According to GGA-PBEsol, Ti2Ru7 (space group Fmmm) (+1% uniaxial strain along [001]) has a mean density of states in a window of roughly ±0.2 eV centred on EF of 1.261 states/eV per atom, an energy difference ΔE with respect to the unstrained lattice of 1.048 meV per atom and an axial stress under uniaxial loading (tensile positive) of 2.226 GPa.
According to DFT-LDA, Hf2CoNi3Si4 (space group Cm) (+2.25% shear strain between [001] and [010]) has a mean density of states in a window of roughly ±0.2 eV centred on EF of 0.679 states/eV per atom.
According to GGA-PBEsol, Zr2MoGe6 (space group C222) has a mean density of states in a window of roughly ±0.2 eV centred on EF of 0.283 states/eV per atom, a Voigt–Reuss–Hill shear modulus of 103.1 GPa, a modulus of elasticity (Hill average) of 248.1 GPa, a VRH Poisson's ratio of 0.203, a vL (polycrystal) of 5.909 km/s and a shear sound speed (polycrystalline) of 3.606 km/s.
At the optB88-vdW level, VRh (space group P4/mmm) shows a mean density of states in a window of roughly ±0.2 eV centred on EF of 1.077 states/eV per atom and a mean Fermi speed of 4.468 10⁵ m/s.
At the r²SCAN level, LaCo2B2 (space group I4/mmm) (-3% biaxial strain in the (001) plane, other dimensions held) shows a mean density of states in a window of roughly ±0.2 eV centred on EF of 0.429 states/eV per atom, a direction-averaged ωp of 4.061 eV, a Drude ħω_p (ab-plane component) of 3.783 eV, an ωp ∥ c of 4.567 eV, a ρ0λ averaged over transport directions of 13.30 10⁻¹⁶ Ω m² and a basal-plane resistivity scaling figure of merit (ρ0λ) of 14.99 10⁻¹⁶ Ω m².
According to v2-sregTM, L12 CrPt3 (+1.5% biaxial strain in the (110) plane) has a mean density of states in a window of roughly ±0.2 eV centred on EF of 1.225 states/eV per atom, a mean Fermi speed of 2.832 10⁵ m/s, a DOS spin polarization near EF of 51.52 % and a maximum local spin moment of 2.877 Bohr magnetons. Measurements on unstrained CrPt3 (Pm-3m) find an ordered moment of 2.88 μB (for Cr, polarized neutron diffraction).
At the HSE level, HfMo2Si2C5 (space group P3m1) (on the lattice of TiMo2Si2C5) (remark: doubtful: the k-mesh, or the interpolation on it, may be too coarse) shows a mean density of states in a window of roughly ±0.2 eV centred on EF of 0.287 states/eV per atom.
According to r2SCAN+SOC, V8Pd (space group I4/mmm) (at 1.5 GPa) has a mean density of states in a window of roughly ±0.2 eV centred on EF of 0.997 states/eV per atom.
At the DFT-LDA level, Ru3AlNi2 (space group P3m1) shows a mean density of states in a window of roughly ±0.2 eV centred on EF of 0.812 states/eV per atom.
At the GGA-PBEsol level, TaPd2Au (space group R-3m) shows a mean density of states in a window of roughly ±0.2 eV centred on EF of 0.660 states/eV per atom, a mean Fermi speed of 5.588 10⁵ m/s, a Voigt–Reuss–Hill shear modulus of 55.52 GPa, a modulus of elasticity (Hill average) of 151.8 GPa, an elastic tensor component C11 of 268.5 GPa and an elastic tensor component C12 of 161.7 GPa.
According to HSE, θ-TaN (space group P-6m2) (+4.5% shear strain between [1-100] and [11-20]) has a mean density of states in a window of roughly ±0.2 eV centred on EF of 0.013 states/eV per atom, an energy difference ΔE with respect to the unstrained lattice of 17.07 meV per atom and a tangential stress of 11.71 GPa.
According to TM, AuCu4In3 (space group P3m1) has a mean density of states in a window of roughly ±0.2 eV centred on EF of 0.347 states/eV per atom.
According to BEEF-vdW, BaRh2GeP (space group I4mm) has a mean density of states in a window of roughly ±0.2 eV centred on EF of 0.441 states/eV per atom.
At the HSE level, Ni8Mg (space group I4/mmm) (on the lattice of Ni8Al) shows a mean density of states in a window of roughly ±0.2 eV centred on EF of 0.226 states/eV per atom, a DOS spin polarization near EF of -6.53 % and a maximum local spin moment of 0.792 Bohr magnetons.
At the GGA-PBEsol level, BiTe (space group Fm-3m) (+1.5% biaxial strain in the (001) plane) shows a mean density of states in a window of roughly ±0.2 eV centred on EF of 0.784 states/eV per atom, a mean Fermi speed of 11.62 10⁵ m/s, an energy difference ΔE with respect to the unstrained lattice of 5.974 meV per atom and an average in-plane stress (tensile positive) of 1.920 GPa.
According to LAK, Ti3Rh2Cu2Al (space group Pmm2) has a mean density of states in a window of roughly ±0.2 eV centred on EF of 0.811 states/eV per atom.